Simulation summary

r2SCAN meta-GGA gives AlRh2Sc6 (Immm) a volume per atom of 21 Å³/atom.

vdW-DF predicts that Ag2GaAlO4 (I-4) has a volume per atom of 14 Å³/atom.

r2SCAN+rVV10 predicts that GaZn2CuTe4 (I-42m) has a volume per atom of 27 Å³/atom.

r2SCAN meta-GGA predicts that PtV3Hf2 (R-3m) (+1.5% uniaxial strain along [0001]) has a volume per atom of 16 Å³/atom.

DFT (PBEsol) gives AuAgNa2S2 (P-6m2) a volume per atom of 20 Å³/atom.

r2SCAN meta-GGA gives Sr2Se3 (P-1) a volume per atom of 30 Å³/atom.

vdW-DF3-opt2 gives Mn2Nb Laves phase a volume per atom of 13 Å³/atom.

HSEsol predicts that Ti4NiAg (P4/mmm) (+1% biaxial strain in the (110) plane) has a volume per atom of 15 Å³/atom.

r2SCAN+D3(BJ)-ATM+SOC predicts that BiBa2SbO6 (C2/m) has a volume per atom of 16 Å³/atom. Experiment gives BiBa2SbO6 (C2/m) a volume of 15.54 Å³/atom (diffraction).

r2SCAN meta-GGA predicts that Ag2YSr (Amm2) has a volume per atom of 27 Å³/atom.

r2SCAN+rVV10 gives TaAgS2 (P6_3/mmc) a volume per atom of 19 Å³/atom.

r2SCAN meta-GGA gives AuNaS3 (C2/c) a volume per atom of 24 Å³/atom.